Calculations on ZrV2O7 in Pa-3 with r2SCAN meta-GGA yield a modulus of rigidity of 32.0 GPa, a modulus of elasticity in tension of 84.3 GPa, a Poisson's coefficient ν of 0.32, a D_calc of 2.86 g/cm³, a bulk modulus (K) of 76.6 GPa and a universal anisotropy factor A_U of 0.30. Measurements on it find a density of 3.0223 g/cm³ (cubic, ceramic, 300 K, XRD Rietveld refinement) and a bulk modulus of 17 GPa (high-pressure synchrotron X-ray powder diffraction).
With r2SCAN meta-GGA, we obtain for Sc4C2Sb in Cmcm, no. 63 a modulus of rigidity of 69.1 GPa, a modulus of elasticity in tension of 172 GPa, a Poisson's coefficient ν of 0.24, a D_calc of 4.48 g/cm³, a bulk modulus (K) of 111 GPa and a universal anisotropy factor A_U of 0.28.
Calculations on Ca2YMgSe4 in P2/m with r2SCAN meta-GGA yield a modulus of rigidity of 38.6 GPa, a modulus of elasticity in tension of 95.9 GPa, a Poisson's coefficient ν of 0.24, a D_calc of 4.39 g/cm³, a bulk modulus (K) of 61.9 GPa and a universal anisotropy factor A_U of 0.48.
Calculations on AlGeTe3 in P-31m, no. 162 with r2SCAN+rVV10 yield a modulus of rigidity of 17 GPa and a modulus of elasticity in tension of 42 GPa.
With r2SCAN meta-GGA, we obtain for Ti3Al (trititanium aluminide) in Pm-3n, no. 223 a modulus of rigidity of 60.7 GPa, a modulus of elasticity in tension of 154 GPa, a Poisson's coefficient ν of 0.27, a D_calc of 4.21 g/cm³, a bulk modulus (K) of 111 GPa and a universal anisotropy factor A_U of 0.07. As measured, Ti3Al (P63/mmc) has a shear modulus of 59 GPa, a Young's modulus of 145 GPa (polycrystal, 298 K, stoichiometric binary), a Poisson's ratio of 0.31 (polycrystal, 298 K), a density of 4.2 g/cm³ and a bulk modulus of 113 GPa.
With r2SCAN meta-GGA, we obtain for YSiO in R-3m, no. 166 a modulus of rigidity of 70.4 GPa, a modulus of elasticity in tension of 175 GPa, a Poisson's coefficient ν of 0.24, a D_calc of 4.28 g/cm³, a bulk modulus (K) of 113 GPa and a universal anisotropy factor A_U of 0.13.
With r2SCAN meta-GGA, we obtain for BaCuGa in I41md, no. 109 a modulus of rigidity of 12 GPa and a modulus of elasticity in tension of 32 GPa.
Calculations on Na2MgSe2 in Ibam, no. 72 with r2SCAN+rVV10 yield a modulus of rigidity of 12.3 GPa, a modulus of elasticity in tension of 32.3 GPa, a Poisson's coefficient ν of 0.31, a D_calc of 3.04 g/cm³, a bulk modulus (K) of 28.0 GPa and a universal anisotropy factor A_U of 0.25.
Calculations on Mg3Al2Si3O12 in Ia-3d, no. 230 with r2SCAN meta-GGA yield a modulus of rigidity of 93.7 GPa, a modulus of elasticity in tension of 239 GPa, a Poisson's coefficient ν of 0.27, a D_calc of 3.57 g/cm³, a bulk modulus (K) of 175 GPa and a universal anisotropy factor A_U of 0.00. Experimentally, Mg3Al2Si3O12 (Ia-3d) has a shear modulus of 90 GPa (garnet), a Poisson's ratio of 0.27 (pyrope, 298 K), a density of 3.56 g/cm³ (garnet, given as specific gravity) and a bulk modulus of 169 GPa (pyrope, 300 K).
Calculations on Sc4GeS2 in Cmcm, no. 63 with r2SCAN meta-GGA yield a modulus of rigidity of 52.2 GPa, a modulus of elasticity in tension of 132 GPa, a Poisson's coefficient ν of 0.27, a D_calc of 3.87 g/cm³, a bulk modulus (K) of 94.6 GPa and a universal anisotropy factor A_U of 0.39.
With r2SCAN meta-GGA, we obtain for ErFeC in P42/mmc a modulus of rigidity of 65 GPa and a modulus of elasticity in tension of 166 GPa.
Calculations on NbS2 (niobium disulfide) in Cmcm, no. 63 with r2SCAN+rVV10 yield a modulus of rigidity of 32.2 GPa, a modulus of elasticity in tension of 79.9 GPa, a Poisson's coefficient ν of 0.24, a D_calc of 4.44 g/cm³, a bulk modulus (K) of 36.7 GPa and a universal anisotropy factor A_U of 4.9. In experiments on NbS2 (3-layer polytype, R3m), the bulk modulus is 57 GPa (powder X-ray diffraction in a diamond anvil cell to 14 GPa). In experiments on NbS2 (phase not stated), the density is 4.4 g/cm³.